Calculated properties

| Formula | Space group | Case | Method | Remark | Result | lab value |
|---|---|---|---|---|---|---|
| AgNiPdF6 | P42nm | - | r2SCAN+U | - | per-atom electron population of the occupied Ag(4d) states 9.5; centre of gravity of the occupied Ag 4d states with respect to the Fermi energy -2.36 eV; per-atom electron population of the occupied Ni(3d) states 8.1; centre of gravity of the occupied Ni 3d states with respect to the Fermi energy -2.94 eV; per-atom electron population of the occupied Pd(4d) states 8.2; centre of gravity of the occupied Pd 4d states with respect to the Fermi energy -2.20 eV | - |
| Ga4GeSb2Te | I-42m | interstitial H, in the growth that favours it most | r2SCAN+rVV10 with HSE06 band edges | - | midgap formation energy 1.60 eV | - |
| AgAl₀.₃₇₅Ga₀.₆₂₅Se₂ | I4̄2d, tetragonal | random alloy | HSE | - | calculated band gap with SOC 1.67 eV; calculated bandgap bowing coefficient b 0.16 eV | - |
| Mg₂RhNiSb₂(010) slab | Ibam, orthorhombic | 6.2 Å slab | MACE-MPA-0 (machine-learned potential) | - | specific surface energy 0.39 J/m2 | - |
| CoNi(010) slab | Pnma, orthorhombic | 7.9 Å slab | GGA-PBEsol | - | electronic density of states near the Fermi level (within about 0.2 eV) 1.150 states/eV per atom; electron spin polarization in an energy window around EF -74.53 %; largest atomic spin magnetic moment 1.822 μ_B | - |
| SrPd3Au9 | C2/m | - | r²SCAN | - | ε′(633 nm) -4.6; absorptive part ε2 of the complex permittivity for 633 nm light 14 | - |
| LiBaInBr₄ | P2₁/m, monoclinic | - | r2SCAN+rVV10 | - | ΔE_hull 58 meV per atom; E_coh 3.52 eV atom⁻¹; volumetric mass density 4.41 g/cm3 | - |
| SrAl₂O(BO₃)₂ | R3̄c, rhombohedral | - | r2SCAN shifted to the HSE06 gap | - | long-wavelength refractive index 1.52; high-frequency dielectric constant 2.32; optical constant n at 589 nm 1.53; optical birefringence (λ → ∞) 0.042; 589 nm birefringence 0.044; Abbe number 72 | - |
| tetragonal SrTiO₃ | - | migration of the Au interstitial, q=+1 | HSE | - | migration barrier in all three dimensions 1.69 eV | - |
| GeS2 | Ibam | - | r2SCAN+rVV10 | - | mh* (∥ c) 1.9 m_e; hole mass along the a-axis 1.9 m_e; b-axis hole effective mass 3.1 m_e | - |
| HfO₂–Al₂O₃–ZrO₂ glass (66.7 mol% HfO₂, 11.1 mol% Al₂O₃, 22.2 mol% ZrO₂) | - | - | r2SCAN+rVV10 | a learned potential made the glass | harmonic heat capacity at 100 K 0.129 kJ/(kg K); harmonic heat capacity at 150 K 0.199 kJ/(kg K); harmonic heat capacity at 200 K 0.256 kJ/(kg K); harmonic heat capacity at 250 K 0.299 kJ/(kg K); harmonic heat capacity at 300 K 0.331 kJ/(kg K); harmonic heat capacity at 400 K 0.373 kJ/(kg K) | - |
| bcc Nb(100) on X₁-La₂SiO₅(100) | - | - | r2SCAN+rVV10 | - | shortest film–substrate distance 2.10 Å; interfacial dipole energy 2.30 eV | - |
| SiON₀.₆₇ glass | - | - | r2SCAN+rVV10 | a learned potential made the glass; this method failed its lab check; its conductivities tend to be low | AF thermal conductivity at 300 K 1.14 W/(m·K); 300 K thermal diffusivity 0.588 mm²/s | - |
| Na₄AgF₅ | Immm, orthorhombic | Ca-on-Na substitution (Ca_Na), 4i Wyckoff site with reduced coordinates (0, 0, 0.2) | r2SCAN with HSE06 band edges | further charges may be stable | unpaired electron count at charge +1 0.00; unpaired electron count at charge 0 1 | - |
| TaCr₂B₆ | P6/mmm, hexagonal | - | r²SCAN | - | Ta 5d PDOS at EF (states/eV/Ta atom) 0.27; Cr 3d PDOS at EF (states/eV/Cr atom) 0.62; B 2p PDOS at EF (states/eV/B atom) 0.085 | - |
| Ta2Rh2Pt | C2/m | - | r²SCAN | - | Ta 5d PDOS at EF (states/eV/Ta atom) 0.82; Rh 4d PDOS at EF (states/eV/Rh atom) 0.45; Pt 5d PDOS at EF (states/eV/Pt atom) 0.32 | - |
| InAl4N5 | Cc | - | HSE | - | calculated Eg^dir 4.13 eV; volumetric mass density 4.32 g/cm3 | Al0.8In0.2N (alloy, P63mc): band gap 4.44 eV (film, in the basal plane, 300 K, spectroscopic ellipsometry) |
| Ca6P3N | R-3 | at 600 K | r2SCAN+rVV10 | - | frequency at 50% cumulative lattice thermal conductivity 48 1/cm; frequency at 90% cumulative lattice thermal conductivity 138 1/cm | - |
| Sc₄Pt₅Al | P4/mmm, tetragonal | - | r²SCAN | - | Fermi-level density of states g(EF) in the presence of SOC 0.39 per eV per atom; cohesion energy calculated with SO coupling 5.75 eV atom⁻¹ | - |
| HfZr₆In₅ | P2/m, monoclinic | - | r²SCAN | - | modulus of elasticity in shear 40.6 GPa; Young's modulus E 107 GPa; ν 0.32; volumetric mass density 8.13 g/cm3; bulk modulus 99.9 GPa; universal anisotropy index A^U 2.6 | - |
| Mg₆SO₃Se₂ | P1, triclinic | +3% biaxial strain parallel to (100) | HSE | - | calculated bandgap 2.49 eV | - |
| Zn₃BeTe₄ | P4̄3m, cubic | holes | HSE06+SOC | - | thermopower at 900 K for a doping level of 1e+18 cm⁻³ 610 μV/K; thermopower at 900 K for a doping level of 1e+19 cm⁻³ 412 μV/K; thermopower at 900 K for a doping level of 1e+20 cm⁻³ 223 μV/K; thermopower at 900 K for a doping level of 1e+21 cm⁻³ 85 μV/K | - |
| perovskite TlMnF₃ | - | - | HSE | - | calculated bandgap 4.39 eV | - |
| Ni3(PO4)2 | P21/c | - | r2SCAN+U | - | average volume per atom 11.9 Å³ per atom | volume 10.65 Å³/atom (diffraction) |
| La5MgCo2 | Immm | - | r²SCAN | elastically unstable | volumetric mass density 5.97 g/cm3 | - |
| Sr₂MgSb₂ | Cmc2₁, orthorhombic | - | r2SCAN+rVV10 | - | Sb a-axis RMS displacement at 298 K 0.092 Å; RMS atomic displacement (Sb, b axis, 298 K) 0.106 Å; 298 K rms displacement ⟨u_c²⟩^(1/2) of antimony atoms 0.128 Å | - |
| Zr₃Sb₂O₁₀ | Pc, monoclinic | - | r²SCAN | - | E_f -2.78 eV atom⁻¹ | - |
| La₃ZnN | P4/mbm, tetragonal | - | r2SCAN+rVV10 | - | R at λ = 450 nm 52 %; R at λ = 550 nm 53 %; R at λ = 633 nm 57 %; R at λ = 650 nm 57 % | - |
| Rb₂VSe₃ | C2/m, monoclinic | - | r2SCAN+rVV10 | - | effective mass of electrons 3.80 m_e | - |
| Cs₂NbNiS₄ | Fddd, orthorhombic | - | r2SCAN+rVV10 | - | principal EFG component Vzz at the S site 4.24 ×10²¹ V/m²; quadrupole asymmetry parameter for sulfur 0.03; magnitude of CQ(S) 7.11 MHz; position of the highest-frequency peak in the sulfur NQR spectrum 3.55 MHz | - |
| ScNbGe | P4/nmm | - | PBEsol+DMFT | - | largest local d moment surviving at long times in the paramagnet 0.096 μ_B; max. d-shell μ_inst 1.723 μ_B; quasi-particle mass in units of the bare band mass 1.040 | - |
| TlMo3Se3 | P63/m | - | r²SCAN | - | centre of gravity of the occupied Se 4p states with respect to the Fermi energy -3.97 eV | - |